Ge3As4 (space group I-43d, No. 220) (with the lattice vectors of Zr3As4) was studied in PET-OMat-S (machine-learned potential), where its lowest zone-center optical phonon frequency (negative if imaginary) equals 20.92 cm⁻¹. Within PET-MAD-S 1.6+D3(BJ) (machine-learned potential), 2H-SnS2 ([1-100], [0001] shear strain component = +0.75%) is found to have a lowest zone-center optical phonon frequency (negative if imaginary) of 203.0 cm⁻¹, a mean κ_lat (T = 300 K) of 10.27 W/(m·K), a lattice thermal conductivity κ_⊥ (normal to c) at room temperature of 14.56 W/(m·K), a phonon thermal conductivity along the c-axis at room temperature of 1.690 W/(m·K) and an average lattice thermal conductivity of the isotopically pure crystal at room temperature of 10.50 W/(m·K). When SnS2 (P-3m1) is measured, the thermal conductivity is 3.45 W/(m K) (nanostructure, 16 nm, in the basal plane, 295 K, microfabricated thermoelectric measurement platform). ScGaAl2N4 (space group Cmmm) (+0.75% uniaxial strain along [100]) was studied in PET-OMAD-S (machine-learned potential), where its lowest zone-center optical phonon frequency (negative if imaginary) equals 181.2 cm⁻¹. Within r2SCAN meta-GGA, BeCdGe2As4 (space group I-4, No. 82) (under uniaxial strain of -2% in the [001] direction) is found to have a lowest zone-center optical phonon frequency (negative if imaginary) of 70.06 cm⁻¹. Within r2SCAN meta-GGA, InAl2P3 (space group I-4m2, No. 119) (at 4 GPa) is found to have a lowest zone-center optical phonon frequency (negative if imaginary) of 87.28 cm⁻¹, a mean κ_lat (T = 300 K) of 35.74 W/(m·K), a lattice thermal conductivity κ_⊥ (normal to c) at room temperature of 42.05 W/(m·K) and an average lattice thermal conductivity of the isotopically pure crystal at room temperature of 35.83 W/(m·K). Within MACE-MPA-0+D3(BJ) (machine-learned potential), InGaAl3P5 (space group Imm2, No. 44) is found to have a lowest zone-center optical phonon frequency (negative if imaginary) of 64.33 cm⁻¹. NaZnAsO4 (space group I-4, No. 82) (under uniaxial strain of -2% in the [100] direction) was studied in GGA-PBEsol, where its lowest zone-center optical phonon frequency (negative if imaginary) equals 118.1 cm⁻¹, its mean electronic dielectric constant ε_∞ equals 2.945 and its orientationally averaged refractive index in the long-wavelength limit equals 1.716. CoPdAgIn (space group Pmmm, No. 47) ([001], [010] shear strain component = +4.5%) was studied in HISS, where its lowest zone-center optical phonon frequency (negative if imaginary) equals 99.78 cm⁻¹. Within r2SCAN meta-GGA, ZnTlGaSe2Te2 (space group C2, No. 5) is found to have a lowest zone-center optical phonon frequency (negative if imaginary) of 47.89 cm⁻¹. SnCdS2 (space group R-3m, No. 166) (with the lattice vectors of SnHgS2) was studied in MACE-MPA-0 (machine-learned potential), where its lowest zone-center optical phonon frequency (negative if imaginary) equals 27.37 cm⁻¹. SiGe4C (space group P3m1) (+2.25% uniaxial strain along [1-100], other dimensions held) was studied in PET-MAD-S 1.6 (machine-learned potential), where its lowest zone-center optical phonon frequency (negative if imaginary) equals 67.62 cm⁻¹. HfSi4C5 (space group Cm, No. 8) was studied in GGA-PBEsol, where its lowest zone-center optical phonon frequency (negative if imaginary) equals 119.5 cm⁻¹. rhombohedral Sb (space group R-3m) (+1.12% shear strain between [1-100] and [0001]) was studied in optB88-vdW, where its lowest zone-center optical phonon frequency (negative if imaginary) equals 104.7 cm⁻¹. Within r2SCAN meta-GGA, Ag2ZnGeTe4 (space group I-4, No. 82) ([100], [001] shear strain component = +1.2%) is found to have a lowest zone-center optical phonon frequency (negative if imaginary) of 27.60 cm⁻¹. BiSbSe2Te (space group P21/m, No. 11) (at 2 GPa) was studied in rVV10, where its lowest zone-center optical phonon frequency (negative if imaginary) equals 38.56 cm⁻¹. Within r2SCAN meta-GGA, CsCdP (space group P63/mmc, No. 194) is found to have a lowest zone-center optical phonon frequency (negative if imaginary) of 42.55 cm⁻¹. Within PET-OMat-S+D3(BJ) (machine-learned potential), K2TaSBr5 (space group I4mm, No. 107) is found to have a lowest zone-center optical phonon frequency (negative if imaginary) of -30.03 cm⁻¹. CaPdGa2Pb (space group I4mm, No. 107) was studied in GGA-PBEsol, where its lowest zone-center optical phonon frequency (negative if imaginary) equals 56.88 cm⁻¹. CdZn3Se2Te2 (space group R3m, No. 160) (under uniaxial strain of +2.25% in the [11-20] direction) was studied in N12, where its lowest zone-center optical phonon frequency (negative if imaginary) equals 28.14 cm⁻¹. Within r2SCAN+D3(BJ), InGa7Se6S2 (space group P3m1) (at 2 GPa) is found to have a lowest zone-center optical phonon frequency (negative if imaginary) of 17.40 cm⁻¹. BaMgZrSe4 (space group P4/nbm, No. 125) (ε_biax = +1.6% in the (001) plane) was studied in GGA-PBEsol, where its lowest zone-center optical phonon frequency (negative if imaginary) equals 34.23 cm⁻¹, its mean electronic dielectric constant ε_∞ equals 5.308, its orientationally averaged refractive index in the long-wavelength limit equals 2.304 and its birefringence Δn (n_e − n_o) equals -0.080. Ag3AsS4 (space group Pmn21, No. 31) was studied in PET-OMAD-S+D3(BJ) (machine-learned potential), where its lowest zone-center optical phonon frequency (negative if imaginary) equals 25.34 cm⁻¹. Hg4ZnSSe4 (space group R3m, No. 160) was studied in GGA-PBEsol, where its lowest zone-center optical phonon frequency (negative if imaginary) equals 18.10 cm⁻¹. γ-GaSe (under uniaxial strain of +0.8% in the [11-20] direction) was studied in r2SCAN+D3(BJ), where its lowest zone-center optical phonon frequency (negative if imaginary) equals 59.24 cm⁻¹. Hf3Bi (space group Pm-3n, No. 223) was studied in WC, where its lowest zone-center optical phonon frequency (negative if imaginary) equals 49.22 cm⁻¹. Within GGA-PBEsol, FeSi-type RuSi (under uniaxial strain of +1.5% in the [001] direction) is found to have a lowest zone-center optical phonon frequency (negative if imaginary) of 162.5 cm⁻¹. Within GGA-PBEsol, WPd3 (space group I4/mmm, No. 139) (+2% [110] uniaxial strain, lateral dimensions fixed) is found to have a lowest zone-center optical phonon frequency (negative if imaginary) of 107.0 cm⁻¹. Within r2SCAN meta-GGA, Sr2ScO3Cl (space group P4/nmm, No. 129) (+3% [110] uniaxial strain, lateral dimensions fixed) is found to have a lowest zone-center optical phonon frequency (negative if imaginary) of 21.32 cm⁻¹, a mean electronic dielectric constant ε_∞ of 3.534 and an orientationally averaged refractive index in the long-wavelength limit of 1.880. Within GGA-PBEsol, Ga5Al2P4As3 (space group R3m, No. 160) is found to have a lowest zone-center optical phonon frequency (negative if imaginary) of 39.03 cm⁻¹. Within PET-OMat-S (machine-learned potential), Ta2Cu (space group I4/mcm, No. 140) is found to have a lowest zone-center optical phonon frequency (negative if imaginary) of 85.01 cm⁻¹. Within SevenNet-0 (machine-learned potential), Hf3VN (space group Pm-3m) is found to have a lowest zone-center optical phonon frequency (negative if imaginary) of 77.18 cm⁻¹. SrZrPbO5 (space group P-1) was studied in SevenNet-0 (machine-learned potential), where its lowest zone-center optical phonon frequency (negative if imaginary) equals 39.70 cm⁻¹.